Simulation summary

r2SCAN+rVV10 predicts that ReSbTe (C2/m) has a ΔE_f of 0.11 eV per atom. a learned potential, quasi-harmonic to first order, on a structure that the potential relaxed and DFT didn't gives ScNbSnB2 (P3m1) an α_L (directional avg., 300 K, ML potential) of 7.1 10⁻⁶/K, an average coefficient of linear thermal expansion between 300 and 1000 K from a machine-learned interatomic potential of 8.3 10⁻⁶/K, a mean Grüneisen constant at 300 K using a machine-learned force field of 1.45, a thermal pressure coefficient at 300 K from a machine-learning potential of 3.31 MPa/K, a lattice thermal expansion coefficient (1/a)(da/dT) at 300 K with an ML potential of 7.0 10⁻⁶/K and a coefficient of thermal expansion in the b direction at 300 K calculated with a machine learning interatomic potential of 7.0 10⁻⁶/K. r2SCAN+rVV10 with independent particles and HSE06's gap, where absorption reaches 1 per μm gives KYTe2 (R-3m) (remark: by direct transitions alone, 1.05 eV above the indirect gap) a threshold energy hν for an absorption coefficient of 1 per micron of 3.02 eV. r²SCAN predicts that YAu2 (I4/mmm) has a planar-surface α_s of 47 %, a Q_LSP (−ε′/ε″) at 633 nm of 0.00, an optical reflectivity at a wavelength of 633 nm of 54 % and a daylight transmittance at a film thickness of 10 nm of 27 %. r²SCAN predicts that Ca3LaPd4 (Im-3m) has an orientationally averaged coefficient of linear thermal expansion α_L at 300 K from fully quasiharmonic r²SCAN calculations of 20.7 10⁻⁶/K and an absolute ratio of negative- to positive-Grüneisen mode contributions to thermal expansion at 300 K, calculated with r²SCAN of 0.0 %. r2SCAN+rVV10 gives InGaSe2 (R3m) a mass density of 5.30 g cm⁻³, a formation energy with respect to competing phases of 28 meV/atom and a cohesive energy E_c of 3.41 eV per atom. PET-MAD-S 1.6 (machine-learned potential) gives antiperovskite La3AlN (Pm-3m) an average volume per atom of 26.1 Å³ per atom. r²SCAN gives Ba3Fe2RuO9 (R-3m) a mass density of 6.33 g cm⁻³, a formation energy with respect to competing phases of 17 meV/atom, a cohesive energy E_c of 5.36 eV per atom and a density of states at the Fermi level of 0.09 per eV per atom. LDA predicts that ScNi2 (Fd-3m) has an average volume per atom of 12.7 Å³ per atom. Measurements on it find a volume of 13.84 Å³/atom (diffraction). PBEsol gives RbLuCdF6 (P-3) a ΔE_f of -3.13 eV per atom. PBE gives Cr5Si3B (P63/mcm) a highest magnetic moment on any atom of 0.63 μB, a magnetic polarization J of 0.37 T, a magnitude of the spin polarization at the Fermi level of 7 % and an energy advantage of parallel spin alignment over the best alternative arrangement of 8 meV per magnetic atom. HSE06 predicts that B1 sodium fluoride has a ΔE_f of -2.82 eV per atom. In experiments on it, the formation enthalpy is -571 kJ/mol (298 K). PBE predicts that iron monoantimonide (FeSb) (P63/mmc) has a mass density of 8.32 g cm⁻³, a formation energy with respect to competing phases of 24 meV/atom, a cohesive energy E_c of 3.79 eV per atom and a density of states at the Fermi level of 0.72 per eV per atom. In experiments on it, the density is 8.05 g/cm³ (hexagonal, X-ray diffraction). r²SCAN gives V3O7 (Cm) a magnetization M of 0.00 Bohr magnetons per atom. rev-vdW-DF2 gives Cu3Au-type Pd3Sn a G_H of 55.70 GPa, a VRH Young's modulus of 148.6 GPa, a C11 of 204.7 GPa, a C12 of 120.9 GPa, a C44 of 67.35 GPa and a ν_VRH of 0.334. PBEsol gives the (110) surface of chalcopyrite NaPN2 (I-42d) (7.0 Å film) a calculated direct gap E_g,dir of 3.013 eV.